First-principles data

Calculations on amorphous TaCoW (atomic ratio Ta:Co:W = 76:13:11) with DFT (r2SCAN) (remark: a learned potential made the glass) yield a c_v (harmonic, 500 K) of 0.149 kJ/(kg K) and a c_v (harmonic, 600 K) of 0.150 kJ/(kg K). Calculations on HfZrZn (space group P63/mmc, hexagonal) with PET-OMat-S (machine-learned potential) yield an incompressibility of 94 GPa. With an estimate of Ce³⁺'s light (r2SCAN+U ΔSCF and a learned potential's force constants, scaled to measurement), we obtain for CaLa5Si12ON21 (space group Cm, monoclinic) an estimated photon energy of 5d → 4f emission from trivalent cerium of 2.35 eV. With DFT (r2SCAN), we obtain for Mg2Pd3Al (space group Cmmm) a N(E_F) of 0.38 per eV per atom. Calculations on CaMg6ZnO8 (space group P4/mmm, tetragonal) with DFT (r2SCAN) yield a formation energy relative to the convex hull of 84 meV/atom, a cohesive energy of 5.04 eV atom⁻¹ and a crystallographic density D_x of 3.93 g/cc. Calculations on MgTi2In4 (space group I4/mmm) with DFT (r2SCAN) yield a V/N of 22.1 Å3/atom. With r2SCAN+U with independent particles and HSE06's gap, where absorption reaches 1 per μm, we obtain for GdNiO3 (space group Pnma) (gap: HSE06, wavelength: 633, thickness: 200) (remark: by direct transitions alone, 0.30 eV above the indirect gap) an E(α = 1 μm⁻¹) of 1.20 eV. With hybrid DFT (HSE06), we obtain for IrSiTe (space group P21/c, monoclinic) a lattice parameter a of 6.310 Å, a lattice constant b of 6.259 Å, a lattice parameter c of 6.332 Å, a crystallographic density D_x of 10.10 g/cc, a mean nearest-neighbour distance of 2.454 Å and a lattice angle β of the conventional cell of 113.8 degrees. With DFT (r2SCAN), we obtain for NdCuGa3 (space group I4mm, tetragonal) a V/N of 18.4 Å3/atom. Measurements on it find a volume of 18.29 Å³/atom (200 K, diffraction). With DFT (r2SCAN), we obtain for GdCuGa3 (space group I4mm, tetragonal) a logarithmic derivative of the magnetic moment with respect to volume of 0.04 and a bulk modulus of elasticity of 93.1 GPa. With DFT (r2SCAN), we obtain for NdPt (space group Cmcm) a nearest-neighbour Pt–Pt distance of 2.96 Å and a Nd–Pt nearest-neighbor distance of 2.99 Å. With DFT (r2SCAN), we obtain for SrLaPd2P2 (space group P63/mmc, hexagonal) a La NQCC (absolute value) of 25.5 MHz, a highest La NQR frequency of 5.45 MHz, an EFG tensor eigenvalue V_zz for P of -4.25 ×10²¹ V/m² and an asymmetry parameter η of the P EFG tensor of 0.00.